DFT results

Q: What does r²SCAN give for KLuTe2 (R-3m) (on the lattice of KSmTe2)?
A: The calculated band gap is 2.09 eV.

Task: estimate the WC result for zinc-blende CdS.
Answer: calculated band gap 0.93 eV
In the lab, it shows a band gap of 2.4 eV (zincblende, 300 K, direct).

Task: estimate the HSE result for BaAl2S4 (I422).
Answer: calculated band gap 4.93 eV
In the lab, BaAl2S4 (cubic, Pa-3) shows a band gap of 4.1 eV.

Task: estimate the HSE result for rhombohedral CsReF₆ (No. 148).
Answer: calculated band gap 1.99 eV

Task: estimate the HSE result for monoclinic C₅H₃N₃OS (No. 15).
Answer: calculated band gap 3.32 eV

Q: What does r²SCAN give for triclinic BaWN₃ (No. 1)?
A: The calculated band gap is 1.14 eV.

Q: What does DD-RSH-CAM give for monoclinic AgAuSe (No. 11)?
A: The calculated band gap is 2.12 eV.

Q: What does HSE give for VO(PO4) (P21/c)?
A: The calculated band gap is 3.27 eV.

Task: estimate the r²SCANh result for orthorhombic Li₂MgCdBiSb (No. 25).
Answer: calculated band gap 1.23 eV

Q: What does r²SCAN+rVV10 give for rhombohedral GaTe (No. 166)?
A: The calculated band gap is 0.40 eV.
In the lab, GaTe (monoclinic layered, C2/m) shows a band gap of 1.66 eV (photoluminescence).

Task: estimate the r²SCAN+rVV10 result for orthorhombic Ho₅PdBi₂ (No. 62) (remark: 4f levels left out).
Answer: calculated band gap 0.00 eV

Task: estimate the r²SCAN result for tetragonal Zr₃Zn₂ (No. 136).
Answer: calculated band gap 0.00 eV

Task: estimate the HSE result for tetragonal RaLa₂ZnO₅ (No. 140).
Answer: calculated band gap 4.65 eV

Task: estimate the r²SCAN result for tetragonal CaTiPd₆ (No. 123).
Answer: calculated band gap 0.00 eV

Task: estimate the HSE result for tetragonal Cu₂InAlS₄ (No. 82).
Answer: calculated band gap 2.07 eV

Task: estimate the HSE result for Au2O(TeO3)2 (Pba2).
Answer: calculated band gap 2.62 eV